First-principles data

| compound | symmetry | case | theory | remark | result | experiment |
|---|---|---|---|---|---|---|
| C14H26MgO20S2 | P-1 | - | HSE | - | calculated band gap 4.0 eV | - |
| RbCoSbF6 | P3 | - | HSE | - | sizes of the largest moments within atomic spheres (Co) 2.62 μB | - |
| ScWN3 | R3c | W vacancy, in equilibrium with the phases into which the crystal would decompose | r²SCAN with HSE06 band edges | further charges may be stable | formation energy with Fermi level at valence band top (charge +2) 0.67 eV; formation energy with Fermi level at valence band top (charge +1) 2.86 eV; formation energy with Fermi level at valence band top (charge 0) 4.53 eV; formation energy with Fermi level at valence band top (charge -4) 12.24 eV; formation energy with Fermi level at valence band top (charge -5) 14.24 eV; formation energy with Fermi level at valence band top (charge -6) 15.26 eV | - |
| VNiAs | Pnma | - | r²SCAN+rVV10 | - | calculated band gap 0.0 eV | - |
| MgNi3Ge2 | P63/mmc | - | r²SCAN | - | states at the Fermi level per eV per atom of its element (Ni 3d) 0.54; states at the Fermi level per eV per atom of its element (Ge 4s) 0.088; states at the Fermi level per eV per atom of its element (Ge 4p) 0.30 | - |
| HfTiZn4Al2 | P-6m2 | - | GGA-PBEsol | - | formation energy -0.1 eV per atom | - |
| Mg3WO6 | R-3 | magnesium vacancy | r²SCAN with HSE06 band edges | - | emission width at 300 K (electron capture at charge -1) 0.78 eV | - |
| Ni6GaSb | P4/mmm | - | r²SCAN | - | bulk modulus 196 GPa | - |
| Sr2CoB2O6 | C2/m | -1.5% biaxial strain in the (001) plane | GGA-PBEsol | - | calculated band gap 0.2 eV | unstrained Sr2CoB2O6 (C2/m): band gap 3.5 eV (powder, UV-vis diffuse reflectance) |
| RbTaCl6 | R-3m | - | r²SCAN+rVV10 | - | field gradient Vzz (Rb) -0.64 ×10²¹ V/m²; field gradient's asymmetry (Rb) 0.00; quadrupole coupling size (Rb) 2.06 MHz; highest NQR line (Rb) 1.03 MHz; field gradient Vzz (Ta) 0.69 ×10²¹ V/m²; field gradient's asymmetry (Ta) 0.00 | - |
| V2MoFe | P4/mmm | - | r²SCAN | - | magnetisation 0.13 T; spin polarisation at Fermi level 15 % | - |
| Sc4RhPdGa2 | R-3m | scandium-site niobium (next to 4 Ga, 3 Pd and 1 Rh), 1 in 16 | HSE | - | substitution energy 1.1 eV | - |
| C4S6 | P21/c | - | rVV10 | - | hole mass (harmonic mean over directions) 1.798 m_e | - |
| Ni2CuZn3 (001) | P4/mmm | Cu-terminated, with Zn beneath and, on the other side, Zn-terminated, with Ni, Zn and Ni beneath | r²SCAN | - | mean surface energy 1.44 J/m²; mean tensile surface stress averaged over directions 1.9 N/m | - |
| LaVSb3 | Pbcm | - | r²SCAN+rVV10 | - | net magnetic moment 0.0 μB per atom | - |
| Mg2Hf2Ti | I4/mmm | - | r²SCAN | - | formation energy 0.0 eV per atom | - |